Computed values

## Mo3Fe (Pm-3n, cubic), lattice parameters set to V3Fe values
r2SCAN results
remark: doubtful: two programs disagree under PBEsol
largest local spin magnetic moment μ_spin: 2.005 Bohr magnetons

## Sc2IrBiO8 (Cmmm)
BLYP results
remark: not the ground state; doubtful: the moment doesn't fit the electron count, so bands are partly filled on this k-mesh
largest local spin magnetic moment μ_spin: 0.989 Bohr magnetons

## BaMnWO6 (P312, trigonal), -1% strain applied along the [11-20] axis
PBEsol results
largest local spin magnetic moment μ_spin: 2.515 Bohr magnetons
strain energy: 0.597 meV per atom
tension-positive uniaxial stress: -1.325 GPa

## CrSb2O6 (P4_2/mnm, tetragonal)
HSE06 results
largest local spin magnetic moment μ_spin: 2.878 Bohr magnetons

## MoVPt2Se8 (P2, monoclinic), sheet, 2 monolayers
rVV10 results
largest local spin magnetic moment μ_spin: 0.484 Bohr magnetons

## Sr2MnZnO2Se2 (P3m1)
LDA+U results
largest local spin magnetic moment μ_spin: 4.668 Bohr magnetons

## HfFe5S6 (P-31m, trigonal)
HSE06 results
remark: not the ground state
largest local spin magnetic moment μ_spin: 3.071 Bohr magnetons

## BaFeTeO6 (P312)
r2SCAN results
remark: doubtful: the run may have ended in a false, metastable or unconverged electronic or spin state
largest local spin magnetic moment μ_spin: 3.384 Bohr magnetons

## MgPdCuO4 (Imma, orthorhombic)
MS-PBEl results
largest local spin magnetic moment μ_spin: 0.662 Bohr magnetons

## TiTaO4 (P2/c, monoclinic)
HSE06 results
largest local spin magnetic moment μ_spin: 0.764 Bohr magnetons

## NbMoCo4(10-10) surface (P-3m1, trigonal), slab thickness = 8.1 Å
HSEsol results
remark: doubtful
largest local spin magnetic moment μ_spin: 2.043 Bohr magnetons

## CaInVF6 (P312, trigonal), ε = +2% along [0001], all other strain components zero
HSE06 results
largest local spin magnetic moment μ_spin: 1.867 Bohr magnetons
strain energy: 0.129 meV per atom
tension-positive uniaxial stress: 0.531 GPa

## MnBi2FeO6 (R-3, rhombohedral)
LDA+U results
largest local spin magnetic moment μ_spin: 3.503 Bohr magnetons

## LiFeAl2O6 (C2/m, monoclinic)
N12 results
remark: not the ground state
largest local spin magnetic moment μ_spin: 2.245 Bohr magnetons

## InNiF6 (R-3, rhombohedral)
r²SCAN+rVV10 results
largest local spin magnetic moment μ_spin: 2.245 Bohr magnetons

## HfVSn2S8 (P3m1, trigonal), ferromagnetic (10-10) planes stacked antiferromagnetically
HSE06+D3(BJ) results
largest local spin magnetic moment μ_spin: 1.074 Bohr magnetons
energy relative to the ferromagnetically initialized configuration: -35.50 meV per V atom

## K2LiMnH6 (P-3m1, trigonal)
r²SCAN+rVV10 results
largest local spin magnetic moment μ_spin: 1.689 Bohr magnetons
orbital magnetic moment of the most magnetic element: -0.008 Bohr magnetons

## K4Co7O16 (P2_1, monoclinic)
PBEsol+SOC results
largest local spin magnetic moment μ_spin: 2.454 Bohr magnetons
maximum on-site orbital magnetic moment (absolute value): 0.145 Bohr magnetons

## VF2Cl2 (P2/c, monoclinic), at a pressure of 4.5 GPa
HISS results
largest local spin magnetic moment μ_spin: 0.885 Bohr magnetons

## Sr2CoGe2O7 (P-42_1m, tetragonal)
r2SCAN results
largest local spin magnetic moment μ_spin: 2.530 Bohr magnetons
experiment: ordered moment 2.81 μB (for Co, 2.5 K, neutron powder diffraction)

## TbSeO3Cl(010) surface (Pnma, orthorhombic), slab thickness = 7.0 Å
PBEsol results
largest local spin magnetic moment μ_spin: 5.789 Bohr magnetons

## Cs2VMnF6 (Fm-3m, cubic)
LAK results
largest local spin magnetic moment μ_spin: 4.615 Bohr magnetons

## K2MnI5 (I4mm, tetragonal)
r2SCAN results
largest local spin magnetic moment μ_spin: 4.117 Bohr magnetons

## Mg2MnIBr5 (Cm), spins alternating (001) planes
rVV10 results
largest local spin magnetic moment μ_spin: 4.490 Bohr magnetons
energy referenced to the solution from a ferromagnetic initial guess: -2.66 meV per Mn atom

## VS3 (P-1)
r²SCAN+D3(BJ) results
largest local spin magnetic moment μ_spin: 1.124 Bohr magnetons

## BiFeO3 (R3c, rhombohedral)
GAM results
remark: not the ground state
largest local spin magnetic moment μ_spin: 3.967 Bohr magnetons
experiment: ordered moment 3.75 μB (R3c, for Fe)

## Cs2LiFeCl6 (Fm-3m, cubic)
HSE06 results
remark: not the ground state
largest local spin magnetic moment μ_spin: 4.115 Bohr magnetons

## MgMnSe2 (P-4m2, tetragonal), at a pressure of 6 GPa
HSE06 results
largest local spin magnetic moment μ_spin: 4.442 Bohr magnetons

## CuGeF6 (R-3, rhombohedral)
HSE06 results
largest local spin magnetic moment μ_spin: 0.889 Bohr magnetons

## Mn2GeSe4 (I-42m, tetragonal), ε = -2.4% along [001], all other strain components zero
LDA results
largest local spin magnetic moment μ_spin: 3.650 Bohr magnetons
MAE (positive for easy axis): -0.128 meV per atom
volumetric magnetocrystalline anisotropy Kmc (positive for easy axis, negative for easy plane): -0.878 MJ/m³
orbital magnetic moment of the most magnetic element: 0.024 Bohr magnetons

## Cu2Ge3O8 (C2/m)
r2SCAN results
remark: not the ground state
largest local spin magnetic moment μ_spin: 0.706 Bohr magnetons

## SnVF5 (Immm), spins alternating (001) planes
r2SCAN results
largest local spin magnetic moment μ_spin: 1.623 Bohr magnetons
energy relative to the ferromagnetically initialized configuration: 0.37 meV per V atom